First-principles data

| crystal | symmetry | case | functional | remark | result | expt. |
|---|---|---|---|---|---|---|
| ordered TaGe0.25Si1.75 | P3212 | - | r²SCAN, harmonic, at constant volume | - | CV(298 K) from r2SCAN harmonic phonons 65.7 J/(mol K) | - |
| Y2CoAg(110) surface | P4/mmm | 4.7-Å-thick slab | PBEsol+DMFT | - | coefficient of the T-linear term in the electronic heat capacity 13.592 mJ/(mol K²) | - |
| NaMn3I8 | R-3m | - | r²SCAN+U+rVV10 | - | energy above the convex hull 54 meV per atom; DOS at EF 0.70 per eV per atom; bare electronic specific heat coefficient γ 19.8 mJ/(mol K²); D_calc 4.90 g/cm³; ΔHf (incl. SOC) -0.819 eV per atom | - |
| Sc9Ni5Ge8 | Immm | - | r2SCAN | - | energy above the convex hull 61 meV per atom; cohesive energy Ec 4.93 eV per atom; DOS at EF 0.46 per eV per atom; bare electronic specific heat coefficient γ 24.0 mJ/(mol K²); D_calc 5.72 g/cm³ | - |
| CaZnGe2 | P21/m | - | r2SCAN | - | energy above the convex hull 65 meV per atom; cohesive energy Ec 3.23 eV per atom; DOS at EF 0.20 per eV per atom; bare electronic specific heat coefficient γ 1.84 mJ/(mol K²); D_calc 5.05 g/cm³ | - |
| HfSn3O8 | C2/m | - | PBEsol | - | lowest zone-centre optic mode frequency (negative when imaginary) 92.66 cm⁻¹; isotropically averaged linear thermal expansion coefficient (TEC) at 300 K 3.262 10⁻⁶/K; heat-capacity-weighted average of the mode Grüneisen parameters at 300 K 0.750; Cp at 300 K 228.2 J/(mol K); entropy at 298.15 K 225.1 J/(mol K) | - |
| CaIrPtSi2 | I-4m2 | - | r2SCAN | - | energy above the convex hull 56 meV per atom; cohesive energy Ec 5.82 eV per atom; DOS at EF 0.33 per eV per atom; bare electronic specific heat coefficient γ 3.90 mJ/(mol K²); D_calc 9.58 g/cm³; ΔHf (incl. SOC) -0.959 eV per atom | - |
| Ti3Ga | Pm-3n | - | PET-OMAD-S (machine-learned potential) | - | lowest zone-centre optic mode frequency (negative when imaginary) 131.1 cm⁻¹; isotropically averaged linear thermal expansion coefficient (TEC) at 300 K 12.60 10⁻⁶/K; heat-capacity-weighted average of the mode Grüneisen parameters at 300 K 1.694; Cp at 300 K 95.72 J/(mol K); entropy at 298.15 K 123.28 J/(mol K) | - |
| SnTeSe3 | P63mc | - | r²SCAN+rVV10 | - | energy above the convex hull 102 meV per atom; cohesive energy Ec 2.99 eV per atom; DOS at EF 0.02 per eV per atom; bare electronic specific heat coefficient γ 0.30 mJ/(mol K²); D_calc 5.83 g/cm³; ΔHf (incl. SOC) -0.164 eV per atom | - |
| ScAl2Ge2 | P-3m1 | - | r2SCAN | - | energy above the convex hull 13 meV per atom; cohesive energy Ec 4.17 eV per atom; DOS at EF 0.36 per eV per atom; bare electronic specific heat coefficient γ 4.20 mJ/(mol K²); D_calc 4.23 g/cm³ | - |
| Y4In5S13 | Pbam | - | r2SCAN | - | energy above the convex hull 54 meV per atom; cohesive energy Ec 4.49 eV per atom; DOS at EF 0.15 per eV per atom; bare electronic specific heat coefficient γ 7.9 mJ/(mol K²); D_calc 4.56 g/cm³ | - |
| LiDyS2 | R-3m | - | r2SCAN | - | S_vib(50 K) 11.2 J/(mol K); S_vib(100 K) 37.6 J/(mol K); S_vib(200 K) 87.6 J/(mol K); S_vib(298 K) 123.2 J/(mol K); S_vib(600 K) 190.0 J/(mol K); S_vib(1000 K) 240.4 J/(mol K) | - |
| rock-salt ZnO | Fm-3m | - | r2SCAN | - | S_vib(50 K) 2.2 J/(mol K); S_vib(100 K) 11.2 J/(mol K); S_vib(200 K) 31.0 J/(mol K); S_vib(298 K) 46.8 J/(mol K); S_vib(600 K) 78.8 J/(mol K); S_vib(1000 K) 103.6 J/(mol K) | ZnO (P63mc): standard entropy = 10.4 cal/(mol K) (298 K, heat capacity integration) |
| SmCoGe | - | (100) film, about 11 Å thick, with Si for the outermost Ge | PBEsol+DMFT | - | coefficient of the T-linear term in the electronic heat capacity 4.947 mJ/(mol K²) | - |
| C40 tantalum disilicide (TaSi2) | - | - | r2SCAN | - | equilibrium volume at 300 K 14.53 Å³/atom; mass density at 300 K 9.03 g/cm³; B_static 194 GPa; bulk modulus B at 0 K 191 GPa; bulk modulus B at 300 K 188 GPa; constant-pressure heat capacity at 300 K 66.6 J/(mol K) | volume = 14.47 Å³/atom (diffraction), density = 9.14 g/cm³ (given as specific gravity), bulk modulus = 192.5 GPa (295 K, resonant ultrasound spectroscopy), heat capacity = 70.95 J/(mol K) (300 K, sample contains 1.30 wt% C) |
| Sr3Ga2Si2 | Immm | - | r2SCAN | - | energy above the convex hull 0.0 meV per atom; cohesive energy Ec 3.50 eV per atom; DOS at EF 0.27 per eV per atom; bare electronic specific heat coefficient γ 4.48 mJ/(mol K²); D_calc 4.04 g/cm³ | - |
| Co4PtNi3 | C2/m | (100)-plane biaxial strain: -1.5% | PBEsol+DMFT | - | coefficient of the T-linear term in the electronic heat capacity 124.08 mJ/(mol K²) | - |
| La5RhSe4 | I4/mmm | - | r²SCAN+rVV10 | - | energy above the convex hull 31 meV per atom; cohesive energy Ec 5.72 eV per atom; DOS at EF 0.61 per eV per atom; bare electronic specific heat coefficient γ 14.3 mJ/(mol K²); D_calc 6.64 g/cm³ | - |
| La2Ni12P5 | P21/m | - | r2SCAN | - | energy above the convex hull 0.0 meV per atom; cohesive energy Ec 4.96 eV per atom; DOS at EF 0.67 per eV per atom; bare electronic specific heat coefficient γ 30.2 mJ/(mol K²); D_calc 7.60 g/cm³ | - |
| lithium zinc orthogermanate (Li2ZnGeO4) | Pc | - | r2SCAN | - | Cv (T = 50 K) 16.8 J/(mol K); Cv (T = 100 K) 49.6 J/(mol K); Cv (T = 200 K) 108.8 J/(mol K); Cv (T = 298 K) 144.8 J/(mol K); Cv (T = 600 K) 182.4 J/(mol K); Cv (T = 1000 K) 192.8 J/(mol K) | - |
| TiTaZnC | R3m | - | PBEsol+DMFT | - | coefficient of the T-linear term in the electronic heat capacity 7.456 mJ/(mol K²) | - |
| Mg2PdIn | P63/mmc | - | r2SCAN | - | energy above the convex hull 0.0 meV per atom; cohesive energy Ec 2.94 eV per atom; DOS at EF 0.34 per eV per atom; bare electronic specific heat coefficient γ 3.24 mJ/(mol K²); D_calc 5.66 g/cm³ | - |
| C6H8CoO4 | C2/c | - | r²SCAN+rVV10 | - | Cv (T = 50 K) 32 J/(mol K); Cv (T = 100 K) 82 J/(mol K); Cv (T = 200 K) 144 J/(mol K); Cv (T = 298 K) 190 J/(mol K); Cv (T = 600 K) 298 J/(mol K); Cv (T = 1000 K) 372 J/(mol K) | - |
| melt-quenched amorphous Sb-Te-Ge (35 at.% Te and 23 at.% Ge, balance Sb) | - | - | r²SCAN+rVV10 | a learned potential made the glass | vibrational entropy at 300 K 5.64 k_B per atom; zero point energy EZP 19.9 meV per atom | - |